Calculated properties

| Compound | Space group | System | measured | Functional | Remark | Result |
|---|---|---|---|---|---|---|
| As2 Co1 Rh1 | No. 26 | - | - | PBEsol+DMFT | - | electronic heat capacity coefficient γ 4.960 mJ/(mol K²) |
| Ag4 In1 P10 | No. 160 | - | - | r²SCAN | - | energy above hull 21 meV/atom; cohesive energy 3.26 eV/atom; states at Fermi level 0.35 per eV per atom; unenhanced Sommerfeld coefficient 12.3 mJ/(mol K²); density 4.69 g/cm³ |
| As4 Ba1 Mg4 Sr1 | No. 12 | - | - | PET-OMAD-S (machine-learned potential) | - | mean linear thermal expansion coefficient at 300 K 14.75 10⁻⁶/K; mean Grüneisen parameter at 300 K 1.354; heat capacity at constant pressure at 300 K 239.2 J/(mol K); entropy at 298.15 K 341.1 J/(mol K) |
| S3 Te5 Ti4 | No. 8 | lattice fixed to that of Hf4Te5S3 | - | PBEsol+DMFT | doubtful: the cells may differ in a second way, such as a distortion that only some of them made, so their differences needn't come from the stated change | electronic heat capacity coefficient γ 4.80 mJ/(mol K²) |
| CuNi3Au3In3 | P3m1 | - | - | PBEsol+DMFT | - | electronic heat capacity coefficient γ 14.75 mJ/(mol K²) |
| Au3 Ca1 Ga3 | No. 11 | - | - | r²SCAN | - | energy above hull 38 meV/atom; cohesive energy 3.44 eV/atom; states at Fermi level 0.36 per eV per atom; unenhanced Sommerfeld coefficient 5.88 mJ/(mol K²); density 10.35 g/cm³; formation energy with spin-orbit coupling -0.477 eV/atom |
| YNi4Ga | P-6m2 | - | - | r²SCAN | - | energy above hull 42 meV/atom; cohesive energy 4.69 eV/atom; states at Fermi level 0.64 per eV per atom; unenhanced Sommerfeld coefficient 9.12 mJ/(mol K²); density 7.85 g/cm³ |
| C15 ScCo2 | - | lattice fixed to that of UCo2 | unstrained ScCo2 (MgCu2 type, Fd-3m): Sommerfeld coefficient 24.39 mJ/(mol K²) | PBEsol+DMFT | - | electronic heat capacity coefficient γ 10.500 mJ/(mol K²) |
| As3 Ni1 Pd4 Sr2 | No. 115 | - | - | r²SCAN | - | energy above hull 100 meV/atom; cohesive energy 4.03 eV/atom; states at Fermi level 0.56 per eV per atom; unenhanced Sommerfeld coefficient 13.1 mJ/(mol K²); density 7.60 g/cm³ |
| Pd3RhSe8 | R-3m | - | - | r2SCAN+rVV10 | - | energy above hull 53 meV/atom; cohesive energy 3.72 eV/atom; states at Fermi level 0.30 per eV per atom; unenhanced Sommerfeld coefficient 8.6 mJ/(mol K²); density 6.79 g/cm³ |
| Hf1 Pd1 | No. 63 | - | formation enthalpy -134.8 kJ/mol (high-temperature mixing calorimetry at 1400 K) | r²SCAN | - | energy above hull 0.0 meV/atom; cohesive energy 5.92 eV/atom; states at Fermi level 0.57 per eV per atom; unenhanced Sommerfeld coefficient 2.68 mJ/(mol K²); density 12.8 g/cm³; formation energy with spin-orbit coupling -0.687 eV/atom |
| alpha-Li2MnSnS4 | - | - | - | r²SCAN | - | isochoric heat capacity (50 K) 43.2 J/(mol K); isochoric heat capacity (100 K) 92.8 J/(mol K); isochoric heat capacity (200 K) 153.6 J/(mol K); isochoric heat capacity (298 K) 176.0 J/(mol K); isochoric heat capacity (600 K) 193.6 J/(mol K); isochoric heat capacity (1000 K) 197.6 J/(mol K) |
| Al2 Co1 Hf3 Zr3 | No. 189 | - | - | PBEsol+DMFT | - | electronic heat capacity coefficient γ 27.630 mJ/(mol K²) |
| Ca1 Cd1 Pb1 | No. 189 | - | - | r²SCAN | - | energy above hull 8 meV/atom; cohesive energy 2.50 eV/atom; states at Fermi level 0.18 per eV per atom; unenhanced Sommerfeld coefficient 1.26 mJ/(mol K²); density 7.17 g/cm³; formation energy with spin-orbit coupling -0.524 eV/atom |
| Ca3 Cr2 O12 Ti3 | No. 230 | - | - | r2SCAN+U | - | vibrational entropy (50 K) 12 J/(mol K); vibrational entropy (100 K) 66 J/(mol K); vibrational entropy (200 K) 212 J/(mol K); vibrational entropy (298 K) 346 J/(mol K); vibrational entropy (600 K) 642 J/(mol K); vibrational entropy (1000 K) 882 J/(mol K) |
| orthorhombic BaVS3(110) slab | - | t_film = 5.7 Å | - | PBEsol+DMFT | - | electronic heat capacity coefficient γ 38.615 mJ/(mol K²) |
| Co1 Cr1 Zr1 | No. 38 | - | - | r²SCAN | - | energy above hull 178 meV/atom; cohesive energy 4.67 eV/atom; states at Fermi level 0.81 per eV per atom; unenhanced Sommerfeld coefficient 5.73 mJ/(mol K²); density 7.37 g/cm³ |
| Au3 Mg4 Pt1 Sb4 | No. 215 | - | - | r²SCAN | - | mean linear thermal expansion coefficient at 300 K 13.07 10⁻⁶/K; mean Grüneisen parameter at 300 K 1.880; heat capacity at constant pressure at 300 K 293.5 J/(mol K); entropy at 298.15 K 454.7 J/(mol K) |
| Mo2 Si6 W1 | No. 21 | - | - | GGA-PBEsol | - | lowest optical phonon at the zone centre (negative if imaginary) 169.6 cm⁻¹; mean linear thermal expansion coefficient at 300 K 6.872 10⁻⁶/K; mean Grüneisen parameter at 300 K 1.759; heat capacity at constant pressure at 300 K 192.51 J/(mol K); entropy at 298.15 K 184.86 J/(mol K) |
| a-SiN:H (77 at.% Si, 11 at.% N and 12 at.% H, 2.251 g/cc) | - | - | - | r2SCAN+rVV10 | a learned potential made the glass | vibrational entropy at 300 K 2.09 k_B per atom; zero-point energy 84.5 meV/atom |
| Ac2RhCl | R-3m | - | - | r2SCAN+rVV10 | - | energy above hull 0.0 meV/atom; cohesive energy 5.14 eV/atom; states at Fermi level 0.19 per eV per atom; unenhanced Sommerfeld coefficient 1.84 mJ/(mol K²); density 7.87 g/cm³; formation energy with spin-orbit coupling -1.426 eV/atom |
| Au1 Pd2 V1 | No. 63 | - | - | r²SCAN | - | energy above hull 0.0 meV/atom; cohesive energy 4.32 eV/atom; states at Fermi level 0.69 per eV per atom; unenhanced Sommerfeld coefficient 6.48 mJ/(mol K²); density 12.49 g/cm³; formation energy with spin-orbit coupling -0.259 eV/atom |
| Mn2 Si1 W1 | No. 225 | - | - | PBEsol+DMFT | - | electronic heat capacity coefficient γ 3.820 mJ/(mol K²) |
| TaNbRhPt | Pmmm | - | - | r²SCAN | - | energy above hull 2 meV/atom; cohesive energy 7.00 eV/atom; states at Fermi level 0.65 per eV per atom; unenhanced Sommerfeld coefficient 6.16 mJ/(mol K²); density 14.97 g/cm³; formation energy with spin-orbit coupling -0.621 eV/atom |